crystal & symmetry & measured & theory & calculated minimum vertical band gap [eV] \\
\hline
zinc-blende BP & F$\bar{4}$3m & BP (F-43m): smallest direct gap = 4.25 eV (film, photo- and electroreflectance) & GFN1-xTB (tight binding) & 3.184 \\